Computed values

* cadmoselite (CdSe): HSE06 theoretical Eg^dir 1.58 eV [experimental value: band gap 1.8 eV (295 K)]
* Li2TlPS4 [I-42m]: HSE06 theoretical Eg^dir 3.07 eV
* monoclinic Li2(NH2)Br [Pm]: HSE06+D3 theoretical Eg^dir 5.50 eV, ρ 2.56 g/cm³
* CsYO2 [P63/mmc]: HSE06 theoretical Eg^dir 4.52 eV
* alpha-GeSe: HSE06 theoretical Eg^dir 0.37 eV [experimental value: smallest direct gap 1.15 eV (single crystal, room-temperature absorption)]
* rhombohedral AcAlF6 [R-3m]: HSE06 theoretical Eg^dir 9.81 eV, ρ 6.21 g/cm³, formation energy ΔEcp relative to the most competing phases 11 meV per atom
* monoclinic Cu2ZrCl6 [Cm]: HSE06 theoretical Eg^dir 3.47 eV
* monoclinic CdZnI4 [Pm]: HSE06 theoretical Eg^dir 1.67 eV
* tetragonal Sr2TiGeO6 [P4/mmm]: HSE06 theoretical Eg^dir 4.21 eV
* tetragonal CrSe [P42/mmc]: HSE06 theoretical Eg^dir 1.99 eV
* cubic AgSbSe2 [Fd-3m]: HSE06 theoretical Eg^dir 1.33 eV
* rhombohedral K3InF6 [R-3]: HSE06 theoretical Eg^dir 7.77 eV